DFT results

formula	symmetry	system	functional	result	lab value
Mn<sub>2</sub>Co<sub>3</sub>Si	Cmmm	under biaxial strain of +1.5% in the (001) plane	PBEsol	lattice parameter a 4.006 Å; lattice constant b 12.09 Å; c 5.476 Å; density 7.883 g cm⁻³; average nearest-neighbor distance 2.401 Å; min. Mn–1NN distance 2.420 Å	-
MgLa<sub>2</sub>Zn<sub>3</sub>Al<sub>4</sub>	C222	tin atom occupying an aluminum lattice site (Sn<sub>Al</sub>) (site 1 of 3), 1-in-12 replacement	r2SCAN	lattice parameter a 6.143 Å; lattice constant b 6.150 Å; c 11.14 Å; average nearest-neighbor distance at the 4-coordinate dopant site 2.722 Å; lattice volume change on a per-atom basis 1.234 %	-
BaMnF<sub>4</sub>	Cmc2<sub>1</sub>	-	r2SCAN	lattice parameter a 4.248 Å; lattice constant b 15.052 Å; c 5.947 Å	a = 4.219, b = 15.098, c = 6.001 Å (245 K, diffraction, on the paper's own axes)
L10 PdHg	-	gold atom occupying a palladium lattice site (Au<sub>Pd</sub>), 10% Au doping	r2SCAN	lattice parameter a 3.042 Å; c 3.861 Å; average nearest-neighbor distance at the 12-coordinate dopant site 2.958 Å; lattice volume change on a per-atom basis 1.205 %	-
CsIrS2	P63/mmc	-	r2SCAN	lattice parameter a 3.761 Å; c 14.60 Å; density 7.228 g cm⁻³; average nearest-neighbor distance 2.661 Å	-
InGaPSb	Pmm2	+1.5% axial strain in the [100] direction	HSE06	lattice parameter a 4.289 Å; lattice constant b 4.249 Å; c 11.98 Å; density 5.127 g cm⁻³; average nearest-neighbor distance 2.574 Å; min. Sb–1NN distance 2.628 Å	-
Zn<sub>2</sub>SiO<sub>4</sub>	R-3	-	PBE+D3	lattice parameter a 14.028 Å; c 9.353 Å	a = 13.96, c = 9.34 Å (willemite)
TeSe<sub>3</sub>O	P1	at 1 gigapascals	PBEsol	lattice parameter a 4.020 Å; lattice constant b 6.152 Å; c 9.551 Å; density 5.540 g cm⁻³; average nearest-neighbor distance 2.255 Å; min. O–1NN distance 1.999 Å	-
D03 Fe<sub>3</sub>Ga	Fm-3m	-	optB88-vdW	lattice parameter a 5.740 Å	a = 5.812 Å
Cu<sub>2</sub>Sb	P4/nmm	-	HSE06	lattice parameter a 4.000 Å; c 6.169 Å	a = 3.99, c = 6.09 Å (Cu2Sb type)
TiTaN	P3m1	phosphorus atom occupying a nitrogen lattice site (P<sub>N</sub>), 1-in-9 replacement	r2SCAN	lattice parameter a 3.068 Å; c 4.870 Å; average nearest-neighbor distance at the 6-coordinate dopant site 2.294 Å; lattice volume change on a per-atom basis 3.460 %	-
Ca4N2ClI	P-6m2	at 2 GPa	HSE06	lattice parameter a 3.689 Å; c 13.74 Å; density 3.595 g cm⁻³; average nearest-neighbor distance 2.606 Å; min. Ca–1NN distance 2.444 Å; longest center-to-vertex distance in the Ca coordination polyhedron 2.445 Å	-
VSe<sub>2</sub>	P-3m1	ferromagnetic (0001) planes stacked antiferromagnetically	rev-vdW-DF2	lattice parameter a 3.325 Å; c 6.152 Å; density 5.887 g cm⁻³; average nearest-neighbor distance 2.482 Å	VSe2 (CdI2 type, P-3m1): a = 3.355, c = 6.134 Å
Na<sub>2</sub>SO<sub>3</sub>	P-3	-	SCAN	lattice parameter a 5.417 Å; c 5.999 Å	a = 5.451, c = 6.152 Å (hexagonal)
Mg<sub>2</sub>CuInSe<sub>4</sub>	P1	Cm ordering, 54% unlike pairs	r2SCAN	lattice parameter a 4.173 Å; lattice constant b 7.167 Å; c 7.932 Å; density 4.430 g cm⁻³; average nearest-neighbor distance 2.494 Å	-
Pt<sub>2</sub>Te<sub>3</sub>	C2/m	lithium atom occupying a platinum lattice site (Li<sub>Pt</sub>) (next to 3 Pt and 3 Te), 1-in-12 replacement	r²SCAN+rVV10	lattice parameter a 6.989 Å; lattice constant b 4.032 Å; c 17.20 Å; average nearest-neighbor distance at the 6-coordinate dopant site 2.738 Å; lattice volume change on a per-atom basis -0.035 %	-
GaAl<sub>4</sub>N<sub>2</sub>P<sub>3</sub>	I-4m2	-	r2SCAN	lattice parameter a 3.579 Å; c 24.60 Å; density 3.147 g cm⁻³; average nearest-neighbor distance 2.122 Å; min. Ga–1NN distance 2.292 Å; longest center-to-vertex distance in the Ga coordination polyhedron 2.292 Å	-
half-Heusler MnPtSn	-	-	revPBE+D3	lattice parameter a 6.130 Å	a = 6.25 Å (cubic half-Heusler, 300 K, powder XRD)
BiTlF6	R-3	Sb substituting for Bi, 1 in 4	r2SCAN	lattice parameter a 5.413 Å; c 16.03 Å; average nearest-neighbor distance at the 6-coordinate dopant site 2.168 Å; lattice volume change on a per-atom basis -0.326 %	-
HfSn<sub>3</sub>S<sub>7</sub>Se	R3m	under biaxial strain of -2.4% in the (0001) plane	HSE06	lattice parameter a 7.267 Å; c 18.14 Å; density 5.031 g cm⁻³; average nearest-neighbor distance 2.558 Å; min. S–1NN distance 2.536 Å; longest center-to-vertex distance in the S coordination polyhedron 2.565 Å	-
PtS	P4<sub>2</sub>/mmc	-	r2SCAN	lattice parameter a 3.497 Å; c 6.111 Å; density 10.10 g cm⁻³; average nearest-neighbor distance 2.322 Å; min. Pt–1NN distance 2.322 Å; longest center-to-vertex distance in the Pt coordination polyhedron 2.322 Å	a = 3.47, c = 6.11 Å (cooperite, 298 K, X-ray diffraction), density = 10.04 g/cm³ (cooperite, tetragonal)
V<sub>2</sub>PdAuS<sub>4</sub>	P312	-0.5% axial strain in the [0001] direction	r2SCAN	lattice parameter a 5.495 Å; c 14.98 Å; density 6.785 g cm⁻³; average nearest-neighbor distance 2.310 Å; min. V–1NN distance 2.324 Å; longest center-to-vertex distance in the V coordination polyhedron 2.337 Å	-
Ag<sub>2</sub>HgSiS<sub>2</sub>Se<sub>2</sub>	Fmm2	tellurium atom occupying a sulfur lattice site (Te<sub>S</sub>), 1-in-8 replacement	r2SCAN	lattice parameter a 8.159 Å; lattice constant b 8.196 Å; c 11.76 Å; average nearest-neighbor distance at the doped site 2.520 Å; lattice volume change on a per-atom basis 1.816 %	-
Sr3Ge2O7	I4/mmm	-3% uniaxial strain along [110]	r2SCAN	lattice parameter a 3.776 Å; c 20.19 Å; density 6.004 g cm⁻³; average nearest-neighbor distance 2.063 Å; min. O–1NN distance 1.888 Å; longest center-to-vertex distance in the O coordination polyhedron 1.937 Å	-